First-principles data

At the r2SCAN meta-GGA level, lisitsynite (KSi<sub>2</sub>BO<sub>6</sub>) (remark: without LO-TO splitting) shows a highest Γ-point phonon frequency of 1174 cm⁻¹.

According to r2SCAN meta-GGA, LaRhIn [P-62m, #189] (remark: without LO-TO splitting) has a highest Γ-point phonon frequency of 169 cm⁻¹.

At the PET-MAD-S 1.6 (machine-learned potential) level, Sr<sub>4</sub>Ag<sub>3</sub>Ga [Pmm2, #25] (remark: without LO-TO splitting) shows a highest Γ-point phonon frequency of 151 cm⁻¹.

According to MACE-MPA-0 (machine-learned potential), Ba<sub>2</sub>Fe<sub>2</sub>Rh<sub>2</sub>BiAs<sub>3</sub> [C2, #5] (remark: doubtful: it relaxed to a cell whose proportions differ from the given one's by over 8%; without LO-TO splitting) has a highest Γ-point phonon frequency of 237 cm⁻¹.

According to r2SCAN meta-GGA, YScV<sub>2</sub>O<sub>8</sub> [I-4, #82] (+1.5% equibiaxial strain in (001), other strain components zero) (remark: without LO-TO splitting) has a highest Γ-point phonon frequency of 823 cm⁻¹.

According to HSE06 hybrid DFT, ReMoB2 [Amm2] (on the lattice of ReCrB2) (remark: without LO-TO splitting) has a highest Γ-point phonon frequency of 842 cm⁻¹.

At the r²SCAN+rVV10 level, C2H4O2 [Pna21] (remark: without LO-TO splitting) shows a highest Γ-point phonon frequency of 3169 cm⁻¹.

At the HSE06 hybrid DFT level, scheelite-type BaWO4 [I41/a] (+1.2% shear strain between [110] and [001]) (remark: without LO-TO splitting) shows a highest Γ-point phonon frequency of 959 cm⁻¹. When unstrained BaWO4 (I41/a) is measured, the highest zone-centre phonon is 925 cm⁻¹ (spontaneous Raman).